First-principles data

rhombohedral barium dysprosium rhodium oxide Ba$_{3}$DyRhO$_{6}$ [R$\bar{3}$c]
functional: DFT-r2SCAN
m$_{e}$* in the ab plane: 4.0 m₀
electron effective mass along the c axis: 1.8 m₀

orthorhombic calcium indium oxide Ca$_{7}$In$_{3}$O$_{2}$ [Cmmm]
functional: DFT-r2SCAN
lattice constant a: 4.814 Å
cell length b: 23.93 Å
cell parameter along the c axis: 4.938 Å

KHSe3 [P-1], (001) surface, 6.3 Å film
functional: DFT-HSE06
calculated band-gap energy: 2.32 eV

trigonal potassium lanthanum gold oxide KLa$_{2}$AuO$_{4}$ [P$\bar{3}$m1], $\mathrm{H_{i}}$
functional: derived from HSE06, and from the study of a defect (r2SCAN, against HSE06's band edges)
H⁺ formation energy at the hydrogen donor level: 1.58 eV

monoclinic calcium bismuth oxide CaBiO$_{3}$ [P2$_{1}$/c], (010) surface, O-terminated, with O and CaO beneath
functional: DFT-r2SCAN
average surface stress (f$_{xx}$ + f$_{yy}$)/2 (positive in tension): -0.2 N/m

monoclinic calcium cobalt nitride CaCoN$_{3}$ [C2/m], (010) surface, CaCoN$_{3}$-terminated, with CaCoN$_{3}$ beneath, from the bulk band edges
functional: DFT-r2SCAN
conduction band minimum below the vacuum level: 2.48 eV

monoclinic La$_{4}$Sb$_{2}$N$_{2}$S [C2/m]
functional: r2SCAN+rVV10
bare plasma frequency ω$_{pl}$: 0.81 eV
v$_{F}$,rms: 2.53 ×10⁵ m/s
interconnect figure of merit ρλ: 203 ×10⁻¹⁶ Ω m²
smallest principal plasma frequency: 0.48 eV
max. plasma freq.: 0.94 eV
figure of merit ρλ along the optimal transport axis: 151 ×10⁻¹⁶ Ω m²

rhombohedral Mg$_{4}$Pt$_{2}$Ag intermetallic [R$\bar{3}$m]
functional: DFT-r2SCAN
net magnetization: 0.00 μ_B/atom

orthorhombic ordered CsBr$_{0.25}$Cl$_{0.75}$ [Cmmm]
functional: DFT-HSE06
calculated band-gap energy: 5.88 eV

rhombohedral Al$_{2}$B$_{3}$P$_{4}$As [R3m]
functional: DFT-r2SCAN
directionally averaged hole effective mass (harmonic mean): 0.394 m₀

Ti6PtSb [Pm-3]
functional: DFT-r2SCAN
11 component of the elastic stiffness tensor in Voigt notation: 254 GPa
12 component of the elastic stiffness tensor in Voigt notation: 86.7 GPa
44 component of the elastic stiffness tensor in Voigt notation: 66.9 GPa

tetragonal scandium bismuth gallium oxide ScBi$_{5}$Ga$_{2}$O$_{2}$ [I4/mmm]
functional: DFT-PBEsol
E$_{form}$: -0.40 eV per atom

monoclinic Ca$_{2}$Mg$_{3}$Pd$_{2}$ intermetallic [C2/m]
functional: mBEEF
D(E) averaged from about 0.2 eV below to about 0.2 eV above E$_{F}$: 0.484 states/eV per atom

tetragonal Ru$_{4}$Pd$_{5}$ intermetallic [I4/mmm]
functional: GAM
D(E) averaged from about 0.2 eV below to about 0.2 eV above E$_{F}$: 1.588 states/eV per atom

tetragonal YSc$_{4}$Al$_{5}$ intermetallic [P4/mmm]
functional: DFT-r2SCAN
interband imaginary permittivity ε″ at 0.5 eV: 13
interband imaginary permittivity ε″ at 0.75 eV: 14
interband imaginary permittivity ε″ at 1 eV: 20
interband imaginary permittivity ε″ at 1.25 eV: 27
interband imaginary permittivity ε″ at 1.5 eV: 36
interband imaginary permittivity ε″ at 2 eV: 29

Ga5Sn3 [P4/mmm]
functional: optB88-vdW
E$_{form}$: 0.08 eV per atom

NiCrSe4 [C2/m]
functional: r2SCAN+rVV10
11 component of the elastic stiffness tensor in Voigt notation: 48.6 GPa
12 component of the elastic stiffness tensor in Voigt notation: 43.2 GPa
13 component of the elastic stiffness tensor in Voigt notation: 39.7 GPa
22 component of the elastic stiffness tensor in Voigt notation: 113 GPa
23 component of the elastic stiffness tensor in Voigt notation: 37.1 GPa
33 component of the elastic stiffness tensor in Voigt notation: 93.2 GPa

monoclinic Ba$_{2}$GeP$_{2}$ [P2$_{1}$/c], $\mathrm{Al_{Ge}}$, 1 out of 8
functional: DFT-HSE06
ΔE$_{sub}$: -0.15 eV

tetragonal dysprosium scandium antimonide DyScSb [P4/nmm], (101) surface, Sb-terminated, with Sc beneath
functional: r2SCAN+rVV10
work function Φ: 4.16 eV

tetragonal NbAs (001)/cubic TiN (100) interface
functional: r2SCAN+rVV10
contact potential difference: 1.45 eV

tetragonal beryllium gallium aluminum selenide BeGaAlSe$_{4}$ [I$\bar{4}$], (001) biaxial strain, ε = +0.8%
functional: B3LYP+SOC
calculated minimum direct band gap: 2.698 eV
energy relative to the unstrained structure: 0.738 meV/atom
⟨σ$_{∥}$⟩ (tension positive): 0.614 GPa

reidite-type HfSiO$_{4}$, (110) biaxial strain, ε = -2.4%
functional: DFT-r2SCAN
volume: 9.4 Å^3/atom
measured: unstrained HfSiO4 (I41/amd): volume 10.73 Å³/atom (diffraction)

monoclinic rubidium lutetium copper sulfide Rb$_{2}$Lu$_{4}$Cu$_{4}$S$_{9}$ [C2/m]
functional: r2SCANh
energy liberated on incorporation of O$_{2}$: 5.54 eV per molecule
O$_{2}$ uptake by weight in the first reaction step: 2.3 %

cubic ordered Mo$_{3}$Ge$_{0.5}$Si$_{0.5}$ [Pm$\bar{3}$]
functional: DFT-r2SCAN
unscreened Drude plasma frequency ħω_p: 5.80 eV
lowest volume plasmon energy E$_{p}$: 22.47 eV
total solar absorptance of an opaque surface: 38 %
daylight transmittance of a 10 nm film: 13 %
average imaginary part of the interband relative permittivity (800–2500 nm): 38

tetragonal ZnAl$_{5}$ intermetallic [P4/mmm]
functional: DFT-r2SCAN
calculated band-gap energy: 0.00 eV

hexagonal Ca$_{3}$PtAl$_{3}$Sn$_{2}$ intermetallic [P$\bar{6}$2m]
functional: DFT-PBEsol
remark: without LO-TO splitting
highest-frequency Γ mode without LO–TO splitting: 325 cm^-1

Bi4TaO8Cl [P4/mmm]
functional: r2SCAN shifted to the HSE06 gap
index of refraction at 589 nm for light polarized perpendicular to the c-axis: 2.56
refractive index along the c axis at 589 nm: 2.45

Pd6AuAl2 [Fmmm]
functional: DFT-r2SCAN
palladium 4d occupation number per atom: 9.4
normalized first moment of the occupied Pd 4d projected density of states about E$_{F}$: -2.85 eV
gold 5d occupation number per atom: 9.6
normalized first moment of the occupied Au 5d projected density of states about E$_{F}$: -4.76 eV
aluminum 3p occupation number per atom: 2.0
normalized first moment of the occupied Al 3p projected density of states about E$_{F}$: -4.28 eV

cubic titanium indium hydride Ti$_{3}$InH [Pm$\bar{3}$m]
functional: DFT-r2SCAN
density of states at the Fermi level: 0.86 per eV per atom

orthorhombic thallium cerium sulfide TlCe$_{2}$S$_{6}$ [Immm]
functional: r2SCAN+rVV10
calculated band-gap energy: 0.00 eV

(HfO$_{2}$)$_{0.78}$(WO$_{3}$)$_{0.22}$ glass
functional: r2SCAN+rVV10
remark: a learned potential made the glass; this method failed its lab check; its conductivities tend to be low
100 K thermal conductivity by the Allen-Feldman (AF) method: 0.342 W m-1 K-1
150 K thermal conductivity by the Allen-Feldman (AF) method: 0.462 W m-1 K-1
200 K thermal conductivity by the Allen-Feldman (AF) method: 0.554 W m-1 K-1
250 K thermal conductivity by the Allen-Feldman (AF) method: 0.624 W m-1 K-1
400 K thermal conductivity by the Allen-Feldman (AF) method: 0.742 W m-1 K-1
500 K thermal conductivity by the Allen-Feldman (AF) method: 0.780 W m-1 K-1

CuRuO4 [Cmmm]
functional: r2SCAN+rVV10
modulus of elasticity in shear: 88 GPa
Young's modulus: 232 GPa